TiSe in Pnma, +0.8% uniaxial strain along [001] by DFT (PBEsol) => volume 16.9 Å³ per atom [observed: unstrained TiSe (Pnma): volume = 17.56 Å³/atom (diffraction)]
orthorhombic In2MoSbO8 in Cmmm, neutral vacancy on the O sublattice (next to 2 In and 1 Sb), 24-atom cell, from the pure elements by DFT (PBEsol) (remark: not the ground state) => formation energy 2.89 eV
tetragonal Mn5As4 in I4/m by DFT (r2SCAN) => mean Bader basin volume (Mn) 12.2 Å³, mean Bader basin volume (As) 25.2 Å³
Rb6CaI8 in R-3 by r2SCAN+rVV10 => nearest neighbours (Ca–I) 3.15 Å, nearest neighbours (Rb–I) 3.64 Å